| Compound | Symmetry | System | Theory | Remark | Electron band mass [m0] | experiment |
|---|---|---|---|---|---|---|
| zinc-blende AlAs | F-43m | +0.5% uniaxial strain along [001] | GGA-PBEsol | doubtful | 0.31 | unstrained AlAs (zinc blende, F-43m): electron mass = 0.71 m_e (density-of-states) |
| tetragonal ordered Ge0.5Si0.5C | P-4m2 | ε_[001] = -0.5%, uniaxial | GFN1-xTB (tight binding) | - | 0.38 | - |
| tetragonal V2LuYO8 | I-4m2 | - | DFT-LDA | - | 1.02 | - |
| trigonal ZnCdMgTe3 | P3m1 | - | PBEsol+D3(BJ) | - | 0.09 | - |
| wurtzite Si0.5Ge0.5 | P6_3mc | under biaxial strain of +1.2% in the (0001) plane | GGA-PBEsol | doubtful: the gap is so narrow that the bands may be inverted | 0.12 | - |
| orthorhombic lead zirconate (PbZrO3) | Amm2 | - | r²SCAN | - | 0.37 | - |
| cubic rubidium sulfide | - | - | GGA-PBEsol | - | 0.34 | - |
| tetragonal ordered In0.5Sc0.5N | P-4m2 | - | PW91+SOC | - | 0.27 | - |
| BaSnN2C2S2Cl2 | Pm | -1.6% biaxial strain in the (001) plane | GGA-PBE | - | 0.88 | - |
| hexagonal TaNaO2 | P6_3/mmc | - | r²SCAN | - | 1.28 | - |
| cubic potassium hexafluoronickelate(IV) (K2NiF6) | Fm-3m | - | r²SCAN | - | 3.00 | - |
| tetragonal AlGa2P2Sb | I-4m2 | - | GGA-PBEsol | - | 0.10 | - |
| ScGaN2 | R-3m | at 8 GPa | DFT-LDA | - | 0.48 | - |
| rhombohedral tungsten disulfide | - | freestanding sheet, layer count 1 | DFT-LDA | - | 0.31 | - |
| rock-salt magnesium sulfide | Fm-3m | - | r²SCAN | - | 0.35 | - |
| SrCaPb2S4 | P21/m | - | r²SCAN | - | 0.25 | - |
| monoclinic MnRbS2 | C2/c | - | r²SCAN+rVV10 | - | 2.00 | - |
| rhombohedral Ga4YN5 | R-3m | - | GGA-PBE | - | 0.22 | - |
| tetragonal zinc sulfate (ZnSO4) | I-4 | - | GGA-PBE | - | 0.59 | - |
| tetragonal BPSe4 | I-4 | - | DFT-LDA | - | 0.74 | - |
| CaFeAgAs2 | P21/c | - | r²SCAN | - | 1.17 | - |
| trigonal Be2CaP2 | P-3m1 | at the lattice parameters of CaBe2As2 | GGA-PBEsol | - | 0.42 | - |
| KBiS2 | R-3m | on the lattice of TlBiS2 | r²SCAN | - | 0.27 | - |
| cubic boron arsenide | - | under biaxial strain of +2% in the (001) plane | GGA-PBE | - | 0.31 | - |
| cubic ordered Na0.75Li0.25H | Pm-3m | - | GGA-PBEsol | - | 0.64 | - |
| cubic cadmium fluoride | - | pressurized to 10 GPa | WC | - | 0.37 | CdF2 (Fm-3m) at ambient pressure: electron mass = 0.4 m_e |
| tetragonal ordered Zr0.5Ti0.5O2 | I-4m2 | +2% biaxial strain parallel to (001), zero out-of-plane strain | DFT-LDA | - | 0.72 | - |
| tetragonal CrInF4 | P4/mmm | - | r²SCAN | - | 1.12 | - |
| monoclinic InY3Sb4O16 | P2/c | - | r²SCAN | - | 0.51 | - |
| cubic cuprous oxide (Cu2O) | Pn-3m | under biaxial strain of +1% in the (001) plane | RPBE | - | 0.94 | unstrained Cu2O (cuprite, Pn-3m): electron mass = 0.98 m_e (cyclotron resonance) |
| tetragonal Li2NaBN2 | I4/mmm | - | r²SCAN | - | 0.52 | - |
| rock-salt CaS | Fm-3m | +1.5% biaxial strain in the (001) plane | GGA-PBEsol | doubtful | 0.41 | - |